PET-MAD-S 1.6 (machine-learned potential) run on GaBP2 [P-4m2] finished: average volume per atom = 15.6 A^3/atom
r2SCAN meta-GGA run on Li4Sr3Si2N6 [C2/m] finished: average volume per atom = 12.2 A^3/atom
DFT (PBE) run on face-centered cubic iridium, at a pressure of 2.5 GPa finished: average volume per atom = 14.4 A^3/atom; vs measured: Ir (Fm-3m) at ambient pressure: volume = 14.15 Å³/atom (diffraction)
rVV10 run on Sn2Ge6TeSSe6 [Cm] finished: average volume per atom = 26.4 A^3/atom
PET-OMat-S (machine-learned potential) run on wurtzite cadmium sulfide finished: average volume per atom = 26.2 A^3/atom; vs measured: volume = 25.12 Å³/atom (diffraction)
r2SCAN meta-GGA run on Ti2MoPt [Fm-3m] finished: average volume per atom = 15.3 A^3/atom
DFT-LDA run on fluorite-type SrCl2 [Fm-3m] finished: average volume per atom = 26.2 A^3/atom; vs measured: volume = 28.23 Å³/atom (diffraction)
r2SCAN+D4 run on As8O13 [R-3m] finished: average volume per atom = 16.0 A^3/atom
rev-vdW-DF2 run on BN (boron nitride) [P-6m2] finished: average volume per atom = 8.9 A^3/atom; vs measured: BN (F-43m): volume = 5.91 Å³/atom (diffraction)
DFT-LDA run on Na3Li5O4 [P-43m] finished: average volume per atom = 10.1 A^3/atom
SevenNet-0 (machine-learned potential) run on V2CAs MAX phase finished: average volume per atom = 12.0 A^3/atom
HSE06 hybrid DFT run on ZnBe4S5 [I-4] finished: average volume per atom = 15.3 A^3/atom
DFT (PBE) run on BaMn2S3 [Cmcm] finished: average volume per atom = 22.8 A^3/atom
r2SCAN meta-GGA run on Ar2KRuF6 [Fm-3m] finished: average volume per atom = 19.2 A^3/atom
DFT (PBEsol) run on rock-salt strontium selenide [Fm-3m], uniaxial strain ε = +1.5% along [001] finished: average volume per atom = 30.1 A^3/atom; vs measured: unstrained SrSe (Fm-3m): volume = 30.23 Å³/atom (diffraction)
r2SCAN+rVV10 run on Cs2HfBr6 (cesium hafnium bromide) [P-3m1] finished: average volume per atom = 34.3 A^3/atom
r2SCAN meta-GGA run on Ca3Mg3AlSi2 [P-62m] finished: average volume per atom = 23.6 A^3/atom
optB88-vdW run on graphite (C) [P63/mmc] finished: average volume per atom = 8.7 A^3/atom; vs measured: volume = 8.82 Å³/atom (diffraction)
DFT-LDA run on BaCaZr2O6 [R3] finished: average volume per atom = 13.5 A^3/atom
DFT (PBE) run on Mg2AuAgZnCd [P3m1], 2 + 2 superlattice finished: average volume per atom = 18.9 A^3/atom
DFT (PBE) run on LaGa2 [P6/mmm] finished: average volume per atom = 24.2 A^3/atom; vs measured: volume = 23.72 Å³/atom (293 K, diffraction)
DFT (PBE) run on Ti4Co7Ge6 [Im-3m] finished: average volume per atom = 13.3 A^3/atom
r2SCAN meta-GGA run on L11 PtCu, at a pressure of 10 GPa finished: average volume per atom = 13.1 A^3/atom
HSE06 hybrid DFT run on BiO2 (bismuth dioxide) [P4_2/mnm] finished: average volume per atom = 15.2 A^3/atom; vs measured: BiO2 (P21/m): volume = 23.80 Å³/atom (298 K, diffraction)